Simulation summary

## FeNiAs (P6̄2m, #189), spins parallel
r2SCAN results
remark: doubtful
volume: 12.8 Å³ per atom

## TaRhCoPt (Pmmm)
LDA results
volume: 13.5 Å³ per atom

## C10H19Br2N3 (P21)
r2SCAN+rVV10 results
volume: 10.0 Å³ per atom

## MgMnCoPt (F4̄3m, #216)
PBEsol results
volume: 13.3 Å³ per atom

## Ca₂Ag₂USe₆ (C2/m, #12)
r2SCAN+rVV10 results
volume: 26.6 Å³ per atom

## Ba₂Ag₃Zn (Fmmm, #69)
r2SCAN results
volume: 29.4 Å³ per atom

## Ca₂LaSb₂ (P3̄m1, #164)
r2SCAN+rVV10 results
volume: 34.0 Å³ per atom

## S (C222₁, #20)
HSE06+D3(BJ) results
volume: 24.0 Å³ per atom
observed: S (Fddd): volume 26.15 Å³/atom (293 K, diffraction)

## BiSiBO5 (P31)
r2SCAN results
volume: 11.1 Å³ per atom

## Cs₂SnF₂Br₂Cl₂ (Fmmm, #69)
HSE06 results
volume: 32.8 Å³ per atom

## monoclinic Sr₂SiO₄
r2SCAN results
volume: 14.0 Å³ per atom

## NiCr₂O₄ (Ima2, #46)
r2SCAN+U results
volume: 10.3 Å³ per atom
observed: NiCr2O4 (I41/amd): volume 10.22 Å³/atom (200 K, diffraction)